{"formula": "ErBO3 (C2/c, 60 atoms per cell, 293 K, diffraction)", "source": "experimental", "volume of the conventional unit cell [Å³]": 647.6}
{"formula": "EuNi2P4 (Fddd, 56 atoms per cell, powder XRD)", "source": "experimental", "volume of the conventional unit cell [Å³]": 933.8}
{"formula": "BaB6 (CaB6 type, Pm-3m, 7 atoms per cell, X-ray diffraction)", "source": "experimental", "volume of the conventional unit cell [Å³]": 78.4}
{"formula": "AsSe6IF6 (P2/c, Z = 2, diffraction)", "source": "experimental", "volume of the conventional unit cell [Å³]": 631.1}
{"formula": "CoHgSb2H18C6Se5N4 (P-1, 74 atoms per cell, 296 K, diffraction)", "source": "experimental", "volume of the conventional unit cell [Å³]": 928.4}
{"formula": "Mg3Si2H4O9 (P31m, Z = 1, diffraction)", "source": "experimental", "volume of the conventional unit cell [Å³]": 179.1}
{"formula": "MnPt3 (Pm-3m, 4 atoms per cell, diffraction)", "source": "experimental", "volume of the conventional unit cell [Å³]": 59.32}
{"formula": "Ta2Te2O9 (P21/c, Z = 4, diffraction)", "source": "experimental", "volume of the conventional unit cell [Å³]": 756.4}